Simulation summary

Formula  Space group  System  Theory  Remark  Result
1T-PdTe2(0001) on cubic Y2O3(110)  -  -  r2SCAN+rVV10 with HSE06 band edges  this method failed a lab check: a barrier's change between two metals on one substrate  Schottky barrier to the conduction band 3.25 eV; Schottky barrier to the valence band 2.42 eV
Y5Sb4S  No. 87  -  r2SCAN+rVV10  -  cell volume per atom 27.9 Å³/atom
La4Zr3O12  No. 1  substitutional hafnium impurity at the lanthanum site (Hf_La), 1a (0.56, 0.09, 0.26)  r2SCAN with HSE06 band edges  -  (+/0) defect level above the top of the valence band 4.58 eV; donor ionization energy (+/0) 0.90 eV; acceptor ionization energy (0/−) 4.90 eV; (0/−) defect level below the bottom of the conduction band 0.57 eV
tetragonal Nb5Se4(100)/tetragonal CuInS2(101) interface  -  -  r2SCAN+rVV10  -  minimum distance across the interface d_min 2.49 Å; interfacial dipole shift -1.27 eV
SnSe2  No. 166  300 K  r2SCAN+rVV10  -  phonon frequency below which 50% of the heat is carried for a grain size of 100 nm 69 cm^-1; phonon frequency below which 90% of the heat is carried for a grain size of 100 nm 137 cm^-1
Ag2CdBr4  No. 121  -  r2SCAN+rVV10  -  net magnetic moment μ 0.00 Bohr magnetons per atom
Zr6CrAs2  No. 189  -  r²SCAN  -  local magnetic moment on Cr 2.42 Bohr magnetons
W3GeSi5  Fmm2  In substituting for Si (next to 1 Ge, 4 Si and 5 W), 1 in 15  r2SCAN+D3(BJ)  doubtful: it includes the strain energy of another functional's geometry  energy of substitution 2.29 eV
In3Te2  No. 166  under an applied pressure of 2 GPa  r²SCAN  -  cell volume per atom 29.4 Å³/atom
C15 LuRh2  No. 227  -  r2SCAN0  -  net magnetic moment μ 0.00 Bohr magnetons per atom
Y3SbSe2  No. 71  -  r2SCAN+rVV10  -  real part of the relative permittivity at 633 nm 1.7; ε_2 at 633 nm 2.4
NH4Mg3AlSi3O10(OH)2  No. 4  -  a hybrid's calculation of manganese's light (HSE06 ΔSCF on r2SCAN+U's structure, scaled to measurement)  -  Mn²⁺ emission energy 1.65 eV
MgAgAu4Al2  No. 166  -  r²SCAN  -  wavelength of the dip in reflectivity 620 nm; R at the reflectance dip 69 %
Zr3PdPt2ZnAl2  No. 38  -  r²SCAN  -  intraband plasma frequency 3.40 eV; root-mean-square Fermi velocity 3.73 ×10⁵ m/s; product of resistivity and mean free path 19.4 ×10⁻¹⁶ Ω m²; lowest plasma frequency ω_p 1.30 eV; maximum plasma energy ħω_p 5.42 eV; ρ_0λ along the best axis 8.67 ×10⁻¹⁶ Ω m²
GeTa2O6  Cc  -  r²SCAN  -  frequency of the highest phonon mode 959 cm^-1; highest LO phonon frequency at Γ 944 cm^-1; average phonon wavenumber 357 cm^-1; Debye characteristic temperature from the first moment of the phonon spectrum 684 K; maximum phonon gap 0 cm^-1; zero-point energy 66.3 meV per atom
K3PuO4(OH)2·2H2O  No. 14  -  r2SCAN+U  -  opposite-spin valence band edge below the VBM 0.26 eV; energy of the other spin channel's band edge above the conduction band minimum 0.08 eV
Pd2Ga3  No. 164  -  LDA  -  density of states within about 0.2 eV of the Fermi energy 0.273 states/eV per atom
Ta2Fe3Ni  No. 166  parallel spins  r2SCAN+SOC  -  density of states within about 0.2 eV of the Fermi energy 0.802 states/eV per atom; largest single-site spin moment (m_max) 1.749 Bohr magnetons; largest orbital moment magnitude on any atom 0.042 Bohr magnetons
orthorhombic PtGe2(010) on rock-salt NiO(100)  -  -  r2SCAN+rVV10 with HSE06 band edges  this method failed a lab check: a barrier's change between two metals on one substrate  Schottky barrier to the conduction band 1.95 eV; Schottky barrier to the valence band 2.68 eV
Mg4PdAg5  No. 12  -  r²SCAN  -  ρλ figure of merit along the worst transport axis 11.1 ×10⁻¹⁶ Ω m²
Ca3TeO4Br2  No. 38  -  r²SCAN  -  rate of change of the band gap with pressure -54.3 meV/GPa; calculated ∂E_g/∂(ln V) 2.02 eV; calculated V(∂E_g^dir/∂V) 1.78 eV; hydrostatic bulk modulus 37.2 GPa
La2ScRh3As4  P-4m2  -  r²SCAN  -  mean Bader atomic volume of lanthanum 21.6 Å3; mean Bader atomic volume of scandium 11.5 Å3; mean Bader atomic volume of rhodium 20.0 Å3; mean Bader atomic volume of arsenic 20.7 Å3
Ba6S5Te  No. 12  -  PET-MAD-S 1.6 (machine-learned potential)  without LO-TO splitting  highest-frequency Γ mode without LO–TO splitting 221 cm^-1
KNaTlGaF6(111) slab  No. 131  -  r²SCAN  -  γ_surf 0.52 J/m2
theta-Al2O3  -  vacancy-hydrogen pair (Va_Al–H_i)  HSE06  -  pairing energy for Va_Al[0] + H_i[+] ⇌ (Va_Al-H_i)[+] (energy released on pairing) 0.96 eV; pairing energy for Va_Al[−] + H_i[+] ⇌ (Va_Al-H_i)[0] (energy released on pairing) 1.80 eV; pairing energy for Va_Al[2−] + H_i[+] ⇌ (Va_Al-H_i)[−] (energy released on pairing) 2.65 eV
Ca2BiI  No. 123  -  PBEsol  -  density of states within about 0.2 eV of the Fermi energy 0.120 states/eV per atom; G_VRH 17.87 GPa; Hill Young's modulus E_H 45.24 GPa; second-order elastic constant C11 48.00 GPa; second-order elastic constant C12 31.29 GPa; second-order elastic constant C13 8.96 GPa
(HBr)2(Se2Br2)  No. 1  -  r2SCAN+rVV10  -  energy above hull (E_hull) 28 meV per atom; cohesive energy (E_coh) 2.15 eV atom⁻¹; crystal density 3.53 g/cm³
Na2RhH2  No. 139  double counting: fixed, bands: r2scan, kelvin: 600  r2SCAN+DMFT at 600 K with a fixed double counting  -  magnetic-ion character at the poorer band edge in DMFT, set to 0 if gapless or if a wide band determines the gap 0.00 %
Rb4Ce3S8  R-3m  -  r2SCAN+rVV10  -  energy above hull (E_hull) 108 meV per atom; cohesive energy (E_coh) 4.50 eV atom⁻¹; crystal density 3.44 g/cm³
Ba2InO3Cl  No. 129  -  r2SCAN+rVV10  -  E_f -2.66 eV atom⁻¹
betaII-Li2ZnSiO4  -  -  TASK  -  calculated difference between the minimum direct gap and the fundamental gap with the TASK functional 0.02 eV
Ir3Ge2P2  No. 14  -  HSE06  -  calculated band gap E_g 0.00 eV